{"compound": "tungsten bronze Nb5YK2O15", "method": "DFT-r2SCAN", "E above hull [meV atom⁻¹]": 33, "E_coh per atom [eV per atom]": 6.47, "ρ [g cm⁻³]": 4.71}
{"compound": "Ga4RhNi2Y", "space_group": "R-3m", "method": "DFT-r2SCAN", "electric field gradient V_zz at Rh [×10²¹ V/m²]": -1.05, "asymmetry parameter η of the Rh EFG tensor": 0.00}
{"compound": "Zn3CdTe4", "space_group": "P-43m", "system": "H interstitial, in the growth that favours it most", "method": "r2SCAN+rVV10 with HSE06 band edges", "ΔH_f (E_F = E_VBM + E_g/2) [eV]": 2.23}
{"compound": "RhNiTeO6", "space_group": "P4_2nm", "method": "r2SCAN+U", "Ni phonon band center [cm^-1]": 244, "Rh phonon band center [cm^-1]": 272, "Te phonon band center [cm^-1]": 234, "O phonon band center [cm^-1]": 469}
{"compound": "C6H6N4O2", "space_group": "P-1", "method": "DFT (LDA)", "remark": "doubtful", "CBM effective mass [m_e]": 2.98}
{"compound": "NaCuMn2Se3", "space_group": "Cmcm", "method": "DFT-r2SCAN", "ΔE_f [eV per atom]": -0.8}
{"compound": "vanadium nitride (100) covered by tantalum triselenide (001)", "method": "r2SCAN+rVV10", "W_sep [J m⁻²]": 0.82, "shortest film–substrate distance [Å]": 2.56, "work function of TaSe3 minus that of VN [eV]": 1.94}
{"compound": "Hf2LiCl6", "space_group": "P-31m", "system": "at 1.5 GPa", "method": "DFT-PBEsol", "calculated band-gap energy [eV]": 0.0}
{"compound": "ZnCa2Ba2", "space_group": "I4/mmm", "method": "DFT-r2SCAN", "ε_1 at 633 nm": -7.5, "imaginary dielectric function ε_2(633 nm)": 6.9}
{"compound": "AgCuAu", "space_group": "P3m1", "method": "DFT-PBEsol", "lowest zone-center optical phonon frequency (negative if imaginary) [cm^-1]": 55.01}
{"compound": "Ruddlesden–Popper Ti2Sr3O7", "space_group": "I4/mmm", "lab value": "electronic permittivity = 4.7 (powder, infrared reflectivity fit)", "method": "DFT-PBEsol", "lowest zone-center optical phonon frequency (negative if imaginary) [cm^-1]": 82.77, "one-third of the trace of the high-frequency dielectric tensor": 5.439, "long-wavelength index of refraction (isotropic average)": 2.332, "extraordinary minus ordinary refractive index": -0.057}
{"compound": "SnRuMg", "space_group": "I4mm", "method": "DFT-r2SCAN", "average Bader volume of Mg [Å^3]": 5.5, "average Bader volume of Ru [Å^3]": 23.8, "average Bader volume of Sn [Å^3]": 22.1}
{"compound": "C10H12FNO3", "space_group": "P21", "method": "r2SCAN+rVV10", "E above hull [meV atom⁻¹]": 193, "E_coh per atom [eV per atom]": 4.82, "ρ [g cm⁻³]": 1.48}
{"compound": "Al2GaScS6", "space_group": "C2/c", "method": "DFT-r2SCAN", "E above hull [meV atom⁻¹]": 89, "E_coh per atom [eV per atom]": 4.47, "ρ [g cm⁻³]": 2.95}
{"compound": "AgPt2Mo", "space_group": "P4/mmm", "method": "DFT-PBEsol", "Debye temperature from elastic wave velocities [K]": 327.4}
{"compound": "glassy AlO (atomic ratio Al:O = 40:60)", "system": "Br-on-O substitution", "method": "DFT-HSE06", "remark": "this method failed its lab check; a learned potential made the glass; the carrier often lies away from the defect", "standard deviation of the (+1/0) charge transition level above the VBM across sites [eV]": 0.56, "standard deviation of the (0/-1) charge transition level above the VBM across sites [eV]": 0.61, "standard deviation of the (+1/-1) charge transition level above the VBM across sites [eV]": 0.56}
{"compound": "ZrHgAg2S2TeSe", "space_group": "P1", "method": "MACE-MPA-0 (machine-learned potential)", "lowest zone-center optical phonon frequency (negative if imaginary) [cm^-1]": 20.40}
{"compound": "gurimite (V2Ba3O8)", "lab value": "band gap = 3.8 eV (powder, diffuse reflectance)", "method": "r2SCAN+D4", "calculated E_g^dir [eV]": 4.36}
{"compound": "Ni12Zr", "space_group": "I4/mmm", "method": "DFT-r2SCAN", "local magnetic moment on Zr [Bohr magnetons]": -0.14}
{"compound": "Al4GaN5", "space_group": "Imm2", "method": "DFT-PBEsol", "lowest zone-center optical phonon frequency (negative if imaginary) [cm^-1]": 154.1, "one-third of the trace of the high-frequency dielectric tensor": 4.861, "lattice thermal conductivity at 300 K, averaged over x, y and z [W/(m·K)]": 100.7, "lattice thermal conductivity (κ_xx + κ_yy + κ_zz)/3 at 300 K with one isotope per element [W/(m·K)]": 103.8, "long-wavelength index of refraction (isotropic average)": 2.205}
{"compound": "FeYF6", "space_group": "C2/m", "method": "r2SCAN+U+rVV10", "average Bader volume of Y [Å^3]": 12.6, "average Bader volume of Fe [Å^3]": 7.2, "average Bader volume of F [Å^3]": 14.1}
{"compound": "PaMg2K3O6", "space_group": "C2/m", "method": "DFT-r2SCAN", "energy offset between the first and second valence bands [eV]": 0.22}
{"compound": "amorphous Ge45Sb16Te39", "method": "r2SCAN with HSE06's shift", "remark": "a learned potential made the glass; this method failed a lab check: Tauc gap, between like materials", "calculated E_Tauc [eV]": 0.321}
{"compound": "glassy B0.391C0.333N0.275:H (31 at.% H, mass density 2.721 g cm⁻³)", "method": "r2SCAN+rVV10", "remark": "a learned potential made the glass", "modulus of elasticity [GPa]": 407.786, "mean coordination number": 3.879, "mean nearest-neighbour bond distance [Å]": 1.541, "formation energy [eV per atom]": -0.060, "p [GPa]": 32.994}
{"compound": "rhombohedral Sb2Se3", "space_group": "R-3m", "lab value": "Sb2Se3 (Pnma): formation enthalpy = -30.5 kcal/mol (298 K, high-temperature calorimetry)", "method": "SevenNet-l3i5 (machine-learned potential)", "remark": "doubtful: it includes the strain energy of another functional's geometry", "ΔE_f [eV per atom]": -0.3}
{"compound": "Cu2Sc2Sr3O5Se2", "space_group": "I4/mmm", "lab value": "band gap = 2.9 eV", "method": "DFT-HSE06", "calculated widest gap in the density of states around E_F [eV]": 2.767, "calculated HOMO-LUMO gap [eV]": 2.767}
{"compound": "MoNbTaZrS8", "space_group": "Pm", "system": "2 + 2 superlattice", "method": "optPBE-vdW", "remark": "doubtful: it includes the strain energy of another functional's geometry", "ΔE_f [eV per atom]": -1.2}
{"compound": "BeHg4Se5", "space_group": "I-4", "system": "Al-on-Be substitution", "method": "DFT-HSE06", "(+1/0) thermodynamic transition level above the valence band edge [eV]": 0.62, "(+1/0) thermodynamic transition level below the conduction band edge [eV]": 0.00}
{"compound": "SnCa2Br6", "space_group": "P-31m", "method": "r2SCAN+rVV10", "n(Sn 5s) per atom summed over filled states": 2.0, "occupied Sn 5s band center relative to the valence band maximum [eV]": -4.97, "n(Sn 5p) per atom summed over filled states": 1.5, "n(Br 4p) per atom summed over filled states": 5.6, "occupied Br 4p band center relative to the valence band maximum [eV]": -2.39}
{"compound": "CuCr2O8H2", "space_group": "P2_1/c", "method": "r2SCAN+U+rVV10", "maximum on-site magnetic moment [Bohr magnetons]": 0.70, "spontaneous magnetization [T]": 0.00, "energetic preference for ferromagnetism over the lowest-lying alternative ordering [meV per magnetic atom]": -7}
{"compound": "ZnAu3Zr", "space_group": "C2/m", "method": "DFT-r2SCAN", "average Bader volume of Zr [Å^3]": 13.1, "average Bader volume of Au [Å^3]": 20.9, "average Bader volume of Zn [Å^3]": 12.7}
{"compound": "KNa2Cu3P2", "space_group": "R-3m", "system": "neutral Cu vacancy", "method": "DFT-r2SCAN", "vacancy-induced change in total magnetic moment [Bohr magnetons]": 0.71}